- GaHfRh in P-62m: r2SCAN 11 component of the elastic stiffness tensor in Voigt notation 260 GPa, 12 component of the elastic stiffness tensor in Voigt notation 135 GPa, 13 component of the elastic stiffness tensor in Voigt notation 157 GPa, 33 component of the elastic stiffness tensor in Voigt notation 151 GPa, 44 component of the elastic stiffness tensor in Voigt notation 81.8 GPa
- 6H-Ba$_{3}$DyO$_{9}$Ru$_{2}$: r2SCAN B/G ratio 2.35, longitudinal elastic wave velocity (v$_{l}$) 5.45 km/s, transverse sound velocity 2.84 km/s, mean sound velocity v$_{m}$ 3.18 km/s, Debye temperature (Θ$_{D}$) 387 K, κ$_{L}$,min 1.0 W m⁻¹ K⁻¹
- Ga$_{2}$Mn in I4/mmm: WC N(E) within ~0.2 eV of E$_{F}$ 0.470 states/eV per atom, avg. Fermi velocity v$_{F}$ 2.916 10⁵ m/s, spin polarization ratio near the Fermi energy -79.47 %, maximum local spin moment 0.991 Bohr magnetons
- BaCrCuS$_{3}$ in P2$_{1}$/m: r2SCAN E$_{hull}$ 9 meV per atom, crystal binding energy relative to isolated atoms 4.37 eV/atom, ρ$_{calc}$ 4.71 g/cm³
- CaLi$_{4}$O in I4/mmm, (001)-oriented surface: r2SCAN (remark: on the CaO side of (001), N next to Ca, H to Ca and O) r2SCAN activation energy for dissociation of adsorbed NH$_{3}$ 0.38 eV, NH$_{3}$ dissociation TS energy (r2SCAN) -0.13 eV
- ZrCuSiAs-type LaZnAsO in P4/nmm, at 300 K: r2SCAN cubic anharmonic force as a percentage of the harmonic force at classical thermal displacements 18, % of heat-carrying phonon scattering from 4ph processes 7, off-diagonal contribution to lattice thermal conductivity in percent 3
- CrO$_{6}$Sr$_{2}$Ta in I4/m: r2SCAN+U shifted to the HSE06 gap refractive index n (λ → ∞) 2.08, high-frequency relative permittivity 4.34, 589 nm refractive index 2.13, long-wavelength Δn 0.011, refractive-index anisotropy at 589 nm 0.012, Abbe coefficient 31
- Ruddlesden–Popper O$_{7}$Sr$_{3}$Ti$_{2}$: r2SCAN atomic volume 12.9 Å³ per atom; vs experiment: volume = 12.92 Å³/atom (diffraction)
- YPoI in Pmmn: r2SCAN+rVV10 shifted to the HSE06 gap calculated excess of the optical onset over the energy gap 0.86 eV, energy at which direct absorption first reaches 10 per micrometre 2.60 eV, optical absorption coefficient for vertical transitions at a wavelength of 589 nm 0.049 per μm, limiting efficiency of a 0.5-micrometre-thick solar cell based on the direct absorption spectrum 8.8 %
- CaIr$_{2}$Zr$_{2}$ in I4/mmm, +3% biaxial strain parallel to (001): r2SCAN lowest q = 0 optical phonon frequency ν$_{opt}$ (minus sign if imaginary) 95.88 1/cm
- Ge$_{2}$Nb$_{5}$Sb in I4/mcm: r2SCAN L* (CIELAB colour) 76, CIELAB red-green coordinate a* 1, CIE 1976 b* coordinate 3, CIELAB chroma C* 3
- Ca$_{3}$CdF$_{8}$ in Pm-3m: HSE06 calculated band gap 7.32 eV